First-principles data

formula & symmetry & system & measured & method & result \\
\hline
C$_3$H$_{20}$N$_4$O$_{10}$ & Fmm2 & at 3 GPa & C3H20N4O10 (Fmm2): a = 7.192, b = 15.891, c = 10.491 Å (diffraction, on the paper's own axes) & r²SCAN+D3(BJ) & lattice constant a 6.557 Å; lattice constant b 15.51 Å; lattice constant c 10.43 Å; density 1.705 g/cm³; mean distance to the nearest neighbour 1.090 Å; shortest distance from O to its first shell of neighbours 0.976 Å \\
stannite Cu2ZnGeSe4 & I-42m & - & a = 5.606 Å (reported as stannite, Cu/Zn disorder likely, X-ray diffraction) & B3LYP & lattice constant a 5.695 Å; lattice constant c 11.484 Å \\